Within r2SCAN+rVV10, rhombohedral Y4S3 (space group R-3m) is found to have an unscreened Drude ħω_p of 2.56 eV, a minimum principal-axis bare plasma energy ħω_p,min of 1.95 eV, an energy of the lowest plasmon mode of 17.15 eV, a −ε_1/ε_2 at 633 nm of 1.1, a total solar absorptance of an opaque surface of 35 % and a daylight transmission at 10 nm thickness of 52 %.
monoclinic U2MgCs2Te6 (space group C2/m) was studied in r2SCAN+rVV10, where its spontaneous magnetization equals 0.10 T and its spin polarization ratio at the Fermi level equals 100 %.
Within r2SCAN+rVV10, trigonal CaRe3(OH)3S4·3H2O (space group P-3) is found to have a modulus of rigidity of 17.0 GPa, a Young's modulus of 45.0 GPa, a lateral contraction ratio ν of 0.33, a ρ of 5.02 g cm⁻³, a K of 42.1 GPa and a Ranganathan–Ostoja-Starzewski anisotropy index of 2.3.
trigonal Hf2Se3Te (space group P3m1) (-2.25% axial strain along [1-100] at fixed cross-section) was studied in r2SCAN+D3(BJ), where its lowest optical phonon frequency at Γ (imaginary shown as negative) equals 20.69 cm^-1.
Within HSE06 hybrid DFT, the point defect Tl_In in orthorhombic MnInScSe3 (space group Cmcm) (1-in-6 replacement) (remark: not the ground state) is found to have an average DOS within approximately ±0.4 eV of the Fermi level of 0.030 states/eV per atom, a DOS spin polarization near E_F of -65.04 %, a net spin magnetisation per cell of 30 Bohr magnetons and a maximum spin magnetic moment on a single atom of 4.322 Bohr magnetons.
Interstitial H in Ga3AlN4 (space group Pm) was studied in HSE06 hybrid DFT, where its transition level (-1/+1) above E_v equals 2.94 eV and its transition level (-1/+1) below E_c equals 0.77 eV.
hexagonal Sn2NiZr6 (space group P-62m) was studied in r2SCAN meta-GGA, where its incompressibility equals 117 GPa.
Within r2SCAN meta-GGA, monoclinic ZnLi2F4 (space group C2/m) is found to have a ρ of 3.25 g cm⁻³, a signed distance to the hull of all other phases (positive above) of 26 meV per atom and a cohesion energy of 4.06 eV atom⁻¹.
tetragonal iron oxyfluoride (space group P42/m) (temp. 300 K) was studied in r2SCAN+U, where its phonon frequency below which 50% of the heat is carried equals 100 cm^-1 and its phonon frequency below which 90% of the heat is carried equals 226 cm^-1.
Within r2SCAN meta-GGA, NbTcP (space group Pnma) is found to have a Tc quadrupolar coupling magnitude of 8.96 MHz, a highest Tc NQR frequency of 1.45 MHz, a V_zz at the P nucleus of 1.48 ×10²¹ V/m² and a P quadrupolar asymmetry parameter η_Q of 0.09.
Within r2SCAN+U+rVV10, monoclinic TiCu2F8 (space group C2/m) is found to have an E above hull of 85 meV per atom and a ρ of 4.19 g cm⁻³.
The point defect In_Mg in cubic Hg3MgS4 (space group P-43m) (1-in-4 replacement) was studied in PBEsol+D3(BJ) (remark: doubtful: it includes the strain energy of another functional's geometry), where its substitution energy E_sub equals 1.9 eV.
Tl2Ir2O7 (space group Fd-3m) was studied in r2SCAN meta-GGA, where its maximum local moment m_max equals 0.45 Bohr magnetons, its spontaneous magnetization equals 0.17 T, its absolute spin polarisation at the Fermi level equals 97 % and its magnetic energy difference ΔE = E_other − E_FM (lowest-energy other order) equals 7 meV per magnetic atom.
monoclinic Zn4PbTe3Se2 (space group C2/m) was studied in r2SCAN meta-GGA, where its volume equals 24 Å³/atom.
Within r2SCAN+rVV10, triclinic CoC6H2O4N2·4H2O (space group P-1) is found to have an incompressibility of 28 GPa.
Within r2SCAN shifted to the HSE06 gap, trigonal PaK3Si2O8 (space group P-3m1) is found to have a refractive index n (λ → ∞) of 1.67, an electronic part of the relative permittivity (ε_el) of 2.79, a refractive index n (λ = 589 nm) of 1.69, a Δn (long-wavelength limit) of 0.008, a refractive-index anisotropy at 589 nm of 0.009 and a V_d of 41.
Be2SbN3 (space group Cmc21) (on the lattice of Be2PN3) was studied in HSE06 hybrid DFT, where its calculated direct band gap equals 3.813 eV.
Within r2SCAN meta-GGA, orthorhombic Ti2HfS (space group Cmcm) is found to have a modulus of rigidity of 88.0 GPa, a Young's modulus of 221 GPa, a lateral contraction ratio ν of 0.26, a ρ of 7.90 g cm⁻³, a K of 150 GPa and a Ranganathan–Ostoja-Starzewski anisotropy index of 0.15.
Within r2SCAN+rVV10, rhombohedral Ca2AsI(0001) covered by tetragonal Ca4As2O(001), lattice match 2 is found to have an interfacial work of separation of 0.227 J m⁻², a shortest film–substrate distance of 3.20 Å and a dipole potential step across the interface of 0.103 eV.
Within r2SCAN meta-GGA, cubic Zn6Hf6N (space group Fd-3m) is found to have a ρ of 11.64 g cm⁻³, a signed distance to the hull of all other phases (positive above) of -6 meV per atom, a cohesion energy of 4.54 eV atom⁻¹ and a density of states at the Fermi energy of 0.80 per eV per atom.
Within DFT (PBEsol), tetragonal BiMgBaF (space group P4/nmm) is found to have an incompressibility of 39 GPa.
Within r2SCAN+rVV10, Be(BH4)2 (space group C2/c) is found to have a volume of 8 Å³/atom. As measured, Be(BH4)2 (I41cd) has a volume of 9.59 Å³/atom (diffraction).
Within r2SCAN+SOC, electrons in orthorhombic tantalum dioxyfluoride (space group Imma) is found to have a thermopower at room temperature for a doping level of 1e+18 cm⁻³ of -467 μV/K, a thermopower at room temperature for a doping level of 1e+19 cm⁻³ of -276 μV/K, a thermopower at room temperature for a doping level of 1e+20 cm⁻³ of -133 μV/K and a thermopower at room temperature for a doping level of 1e+21 cm⁻³ of -61 μV/K.
An Al_Zn-V_Te pair in zinc telluride was studied in HSE06 hybrid DFT (remark: the host may rearrange around Al_Zn–v_Te(-1); Al_Zn–v_Te can rearrange into a lower defect; shallow levels aren't counted), where its lowest stable charge state equals -1 e.
monoclinic Bi3LaTe6 (space group P21/m) was studied in r2SCAN shifted to the HSE06 gap+SOC, where its refractive index n (λ → ∞) equals 4.53, its electronic part of the relative permittivity (ε_el) equals 20.5, its refractive index n (λ = 589 nm) equals 4.27, its Δn (long-wavelength limit) equals 0.510, its refractive-index anisotropy at 589 nm equals 0.200 and its threshold energy for direct absorption of 1 per micrometer equals 0.47 eV.
Na on Sr's site in Sr3WO6 (space group Cc) was studied in derived from HSE06, and from the study of a defect (r2SCAN, against HSE06's band edges), where its impurity acceptor level depth, measured from the closest band edge equals 1.47 eV.
The point defect Ge_As in orthorhombic Al6As4S3 (space group Cmc21) was studied in the study of a defect in DD-RSH-CAM (with r2SCAN+rVV10's lattice and size correction), where its donor level below the CBM (DD-RSH-CAM) equals 3.18 eV, its DD-RSH-CAM acceptor ionisation energy of the defect, measured from the valence band edge equals 0.81 eV and its deepest defect level from the nearest band edge (DD-RSH-CAM) equals 0.81 eV.
Within DD-RSH-CAM, Ge on P's site in MgGeP2 (space group I-42d) is found to have a donor level (0/+1) above E_v of 0.49 eV, a donor level (0/+1) below E_c of 1.74 eV, an acceptor level (-1/0) above E_v of 1.14 eV and an acceptor level (-1/0) below E_c of 1.08 eV.
Within r2SCAN meta-GGA, the 99Ru Mössbauer spectrum of orthorhombic RuMn5 (space group Cmmm) is found to have a δ(Ru) relative to metallic Ru of -0.14 mm/s, an e²qQ for Ru of -0.05 mm/s, a V_zz at the Ru nucleus of -0.70 ×10²¹ V/m² and a Ru quadrupolar asymmetry parameter η_Q of 0.66.
Rh3Zn2In2 (space group C2/m) was studied in r2SCAN meta-GGA, where its unscreened Drude ħω_p equals 5.10 eV, its minimum principal-axis bare plasma energy ħω_p,min equals 3.95 eV, its energy of the lowest plasmon mode equals 13.46 eV, its −ε_1/ε_2 at 633 nm equals 0.29, its total solar absorptance of an opaque surface equals 42 % and its daylight transmission at 10 nm thickness equals 31 %.
Within r2SCAN meta-GGA, orthorhombic Au3YCa2 (130) (space group Cmmm) (outermost layer a half-occupied layer of Au, subsurface Au and Ca2Y) is found to have a vertical relaxation of surface gold (negative towards the centre of the slab) of -0.27 Å.
Within r2SCAN meta-GGA, tetragonal NiHfY (space group P4/nmm) is found to have an incompressibility of 91 GPa.